Task: estimate the PBEsol result for HfTaC2 (space group P4/nmm).
Answer: bulk modulus 295 GPa

Task: estimate the r2SCAN result for HfTiC<sub>2</sub> (space group I4<sub>1</sub>/amd, No. 141).
Answer: bulk modulus 249 GPa

Q: What does r2SCAN give for Li<sub>2</sub>SiO<sub>3</sub> (space group C2/c, No. 15)?
A: The bulk modulus is 164 GPa.

Q: What does PET-OMAD-S (machine-learned potential) give for L12 Pd<sub>3</sub>Lu?
A: The bulk modulus is 153 GPa.

Task: estimate the r2SCAN+rVV10 result for LiSrBi (space group F-43m, No. 216).
Answer: bulk modulus 26 GPa

Q: What does PET-OMat-S (machine-learned potential) give for WMoGe (space group R3m)?
A: The bulk modulus is 161 GPa.

Task: estimate the r2SCAN result for K<sub>4</sub>Re<sub>2</sub>OCl<sub>10</sub> (space group I4/mmm, No. 139).
Answer: bulk modulus 16 GPa

Q: What does r2SCAN+rVV10 give for PrB<sub>2</sub>O<sub>4</sub>Cl (space group P-1, No. 2)?
A: The bulk modulus is 87 GPa.

Task: estimate the r2SCAN+U result for Li5Fe2Al3O10 (space group C2/m).
Answer: bulk modulus 145 GPa

Q: What does r2SCAN give for ScCo<sub>2</sub>C<sub>2</sub> (space group I4/mmm, No. 139)?
A: The bulk modulus is 282 GPa.

Task: estimate the r2SCAN+rVV10 result for UO<sub>2</sub>Cl (space group C2/m, No. 12).
Answer: bulk modulus 53 GPa

Q: What does r2SCAN give for YPd6Tl (space group Fm-3m)?
A: The bulk modulus is 142 GPa.

Task: estimate the PET-OMAD-S (machine-learned potential) result for InBN2 (space group P-4m2).
Answer: bulk modulus 214 GPa

Task: estimate the r2SCAN result for LiBeAl2 (space group Cmcm).
Answer: bulk modulus 65 GPa

Q: What does PBEsol give for fluorite-type SrF<sub>2</sub>?
A: The bulk modulus is 74 GPa.
In experiments on it, the bulk modulus is 71.37 GPa (fluorite, 298 K, adiabatic, ultrasonic pulse).

Q: What does r2SCAN give for CaPbSiO<sub>5</sub> (space group P-1, No. 2)?
A: The bulk modulus is 107 GPa.

Q: What does PET-OMAD-S (machine-learned potential) give for LiF (space group Fm-3m)?
A: The bulk modulus is 86 GPa.
Experiment gives LiF (Fm-3m) a bulk modulus of 67.1 GPa (NaCl structure, 298 K, adiabatic).

Task: estimate the PBEsol result for ScSe (space group P6<sub>3</sub>/mmc, No. 194) (on the lattice of ScTe).
Answer: bulk modulus 31 GPa

Q: What does PBEsol give for YScGaN3 (space group P3m1) (-2.25% biaxial strain in the (0001) plane)?
A: The bulk modulus is 226 GPa.

Q: What does r2SCAN+rVV10 give for Cs<sub>2</sub>AgBiCl<sub>6</sub> double perovskite (space group Fm-3m, No. 225)?
A: The bulk modulus is 31 GPa.

Task: estimate the PET-OMat-S (machine-learned potential) result for LiNi2Sn (space group Fm-3m).
Answer: bulk modulus 111 GPa

Task: estimate the PBEsol result for antifluorite Na<sub>2</sub>S (at 1.5 GPa).
Answer: bulk modulus 36 GPa
In the lab, Na2S (antifluorite, Fm-3m) at ambient pressure shows a bulk modulus of 49.4 GPa (isothermal, literature value used as model input).

Q: What does PET-OMAD-S (machine-learned potential) give for LaSc<sub>3</sub>P<sub>4</sub> (space group Pm-3m, No. 221)?
A: The bulk modulus is 72 GPa.

Task: estimate the PET-OMAD-S (machine-learned potential) result for Ga<sub>2</sub>InAs<sub>2</sub>Sb (space group I-4m2, No. 119).
Answer: bulk modulus 54 GPa

Q: What does r2SCAN give for Au?
A: The bulk modulus is 154 GPa.
Experimentally, Au (Fm-3m) has a bulk modulus of 171 GPa.

Q: What does r2SCAN give for fcc Li?
A: The bulk modulus is 13 GPa.
In the lab, Li (phase not stated) shows a bulk modulus of 12 GPa (single crystal, 195 K, single-crystal elastic constants).

Q: What does r2SCAN give for Pt<sub>2</sub>RhSi (space group P4/mmm, No. 123) (no spin)?
A: The bulk modulus is 263 GPa.

Task: estimate the PET-OMat-S (machine-learned potential) result for BAl<sub>2</sub>PAs<sub>2</sub> (space group P3m1, No. 156).
Answer: bulk modulus 84 GPa

Task: estimate the PBEsol result for half-Heusler LuAuSn.
Answer: bulk modulus 96 GPa

Task: estimate the PET-OMAD-S (machine-learned potential) result for GeC<sub>7</sub> (space group P-43m, No. 215).
Answer: bulk modulus 323 GPa

Task: estimate the r2SCAN result for Ti<sub>3</sub>Sn (space group Pm-3n, No. 223) (no spin).
Answer: bulk modulus 123 GPa

Q: What does PET-OMAD-S (machine-learned potential) give for CaMgSi<sub>2</sub>O<sub>6</sub> (space group R-3, No. 148)?
A: The bulk modulus is 139 GPa.
When CaMgSi2O6 (C2/c) is measured, the bulk modulus is 114.6 GPa (Brillouin scattering).